DFT results

Formula; Space group; Case; Theory; Remark; Result; experiment
Y2AuZn3; Fmmm; -; r2SCAN meta-GGA; -; density 7.81 g/cm³; -
suolunite (Ca₂Si₂O₅(OH)₂·H₂O); No. 43; temperature: 300 K; r2SCAN meta-GGA; -; frequency at 90% cumulative lattice thermal conductivity for 100 nm grains 255 cm^-1; -
GaMo₂C MAX phase; No. 194; -; r2SCAN meta-GGA; -; "λ at the reflectance dip 530 nm; reflectance at the dip minimum 40 %"; -
LiPdSr₂; No. 123; -; vdW-DF2; -; formation enthalpy -0.49 eV atom⁻¹; -
yttrium orthovanadate; No. 141; holes in the valence band; PBEsol on HSE06 bands; At their thermal speed the carriers would travel less than 0.5 nm between collisions, so transport in bands, which the calculation assumes, doesn't hold; "multivalley density of states effective mass (300 K) 5.8 m₀; effective density of states (300 K) 35 ×10¹⁹ per cm³; modelled thermoelectric power at 1 × 10¹⁸ carriers/cm³ and 300 K 650 uV/K; calculated maximum power factor S²σ at T = 300 K 3.4 μW/(cm K²); ε_∞ 3.80; static dielectric constant 11.5"; -
TiNb3Te6; P6322; -; r2SCAN+rVV10; the magnetic order is undecided; net spin moment 0.11 μB/atom; -
PaScTe₄; No. 12; -; r2SCAN+rVV10; -; "main component V_zz of the EFG tensor at Sc -0.197 ×10²¹ V/m²; asymmetry parameter η of the Sc EFG tensor 0.48; magnitude of the Sc quadrupole coupling constant 1.05 MHz; maximum scandium nuclear quadrupole resonance (NQR) frequency 0.219 MHz"; -
beryllium sulfide; No. 186; -; r2SCAN meta-GGA; -; "shear modulus of elasticity 70 GPa; tensile modulus 169 GPa"; -
NiPdSi₂; No. 31; -; MS-PBEl; -; electronic density of states near the Fermi level (within about 0.2 eV) 0.290 states/eV per atom; -
chromium(III) fluoride; No. 167; -; PBEsol+U; -; "strongest IR peak position 519 cm^-1; integrated intensity of the strongest infrared absorption band 984 km/mol; total integrated IR intensity 1766 km/mol; highest polar LO phonon frequency 694 cm^-1"; -
InSe₃; No. 1; Se vacancy, 1a position (0.98, 0.73, 0.35), optimal growth conditions for forming this defect; r2SCAN+rVV10 with HSE06 band edges; further charges may be stable; "formation energy (charge +2, Fermi level at VBM) 0.15 eV; formation energy (charge +1, Fermi level at VBM) 0.24 eV; formation energy (charge 0, Fermi level at VBM) 0.51 eV; formation energy (charge -1, Fermi level at VBM) 1.80 eV; formation energy (charge -3, Fermi level at VBM) 4.05 eV"; -
CrGdSrO₄; No. 107; -; r2SCAN meta-GGA; -; "magnetic ordering temperature in the mean-field approximation 384 K; Θ_CW -78 K; magnon bandwidth 70 meV; maximum magnon velocity 1.6 km s⁻¹"; -
NiZnY₂Se₅; No. 12; -; r2SCAN+rVV10; -; net spin moment 0.00 μB/atom; -
Sc2LiAgSe4; Ima2; -; DFT (PBEsol); -; average electron effective mass 0.63 m₀; -
sulphotsumoite (Bi₃Te₂S); -; electron transport; HSE06+SOC; -; S at carrier concentration 1e+20 cm⁻³ and T = 300 K -138 uV/K; -
In₃AgPd₂La₃; No. 189; -; r2SCAN meta-GGA; -; resistivity–mean free path product along the worst axis 45.7 ×10⁻¹⁶ Ω m²; -
SrTe₂; No. 140; electron transport; r2SCAN+SOC; The undoped crystal's own electrons and holes change the coefficient by 10 μV/K or more up to 10¹⁸ per cm³ at 600 K and up to 10¹⁹ at 900 K, and the second set's often at heavier doping and lower temperature too. Those values hang on the gap, and on giving electrons and holes the same relaxation time. r2SCAN usually makes a gap too narrow. HSE06 gives these bands a gap of 0.84 eV; "S at carrier concentration 1e+18 cm⁻³ and T = 600 K -368 uV/K; S at carrier concentration 1e+19 cm⁻³ and T = 600 K -516 uV/K; S at carrier concentration 1e+20 cm⁻³ and T = 600 K -330 uV/K; S at carrier concentration 1e+21 cm⁻³ and T = 600 K -155 uV/K"; -
C₁₆H₁₀N₄; No. 2; -; r2SCAN+rVV10; -; "single-crystal elastic constant C11 14.6 GPa; single-crystal elastic constant C12 8.7 GPa; single-crystal elastic constant C13 10.2 GPa; single-crystal elastic constant C22 16.0 GPa; single-crystal elastic constant C23 17.6 GPa; single-crystal elastic constant C33 60.8 GPa"; -
AlCr₃Ta₂; No. 166; -; r2SCAN meta-GGA; -; "imaginary dielectric function ε_2 (interband only) at 3 eV 20; imaginary dielectric function ε_2 (interband only) at 5 eV 10"; -
Sc2Te3; R-3; -; r2SCAN+rVV10 shifted to the HSE06 gap; -; "ordinary refractive index at 589 nm 4.24; real part of the refractive index for E ∥ c at 589 nm 3.20"; -
Sn₂CuZr; No. 129; Cu_Sn + Sn_Cu antisite pair, charge: 0; r2SCAN meta-GGA; -; formation energy of a close antisite pair 1.27 eV; -
Cu2CdSnSe2S2; Fmm2; -; r2SCAN meta-GGA; -; "electron effective mass along the c axis 0.079 m₀; electron effective mass along the a axis 0.097 m₀; conduction-band effective mass along b 0.11 m₀"; -
SnAlF₅; No. 19; -; r2SCAN0; -; calculated E_gap 7.03 eV; -
Nb6Co16Si7; Fm-3m; (110) surface, ending in 2 Co over 2 Nb; r2SCAN meta-GGA; -; work function 4.45 eV; -
CeNa₂S₃; No. 12; -; r2SCAN shifted to the HSE06 gap; -; "calculated absorption onset energy minus bandgap 0.10 eV; direct absorption onset at α = 10 μm⁻¹ 2.67 eV; coefficient of direct absorption for 589 nm light 0.00 per μm; ideal solar conversion efficiency of a 0.5 micron thick PV cell without phonon-assisted absorption 10.9 %"; -
Si2ON2; Cmc21; Ta on Si's site; r2SCAN with HSE06 band edges; -; "number of unpaired electrons (q = +1) 0.00; number of unpaired electrons (q = 0) 1; number of unpaired electrons (q = -1) 0.00; number of unpaired electrons (q = -2) 1; number of unpaired electrons (q = -3) 0.00"; -
UO₂Br; No. 63; -; r2SCAN+rVV10; -; "single-crystal elastic constant C11 378 GPa; single-crystal elastic constant C12 8.1 GPa; single-crystal elastic constant C13 18.4 GPa; single-crystal elastic constant C22 32.8 GPa; single-crystal elastic constant C23 20.8 GPa; single-crystal elastic constant C33 146 GPa"; -
ordered MgSe₀.₅S₀.₅; No. 156; Mg vacancy, 1a position (0, 0, 0), optimal growth conditions for forming this defect; r2SCAN with HSE06 band edges; -; ΔH_f (E_F = E_VBM + E_g/2) 1.86 eV; -
hafnium disulfide; No. 194; -; r2SCAN+D3(BJ); -; "density 6.077 g/cm³; average distance from each atom to its closest neighbor 2.554 Å; lattice parameter a 3.514 Å; c lattice constant 12.40 Å; mean bond length between the Hf site and its 6 nearest neighbours 2.554 Å"; HfS2 (hexagonal, P-3m1): density 6 g/cm³
NbHf₄C₅; No. 87; (100) surface, 3.6 Å thick; PBEsol+DMFT; -; "maximum long-time d-shell magnetic moment in the paramagnetic phase 0.810 μ_B; instantaneous d-shell moment (maximum over sites) 1.743 μ_B"; -
V₂Ba₂Te₂O₁₁; No. 11; -; PBE+U; -; volume per atom 17.1 Å3/atom; volume 16.18 Å³/atom (293 K, diffraction)
Ni2AgGa; P4/mmm; -; r2SCAN meta-GGA; -; "spectral extent of optical hyperbolicity 0.00 eV; mean interband ε″ (800–2500 nm) 56"; -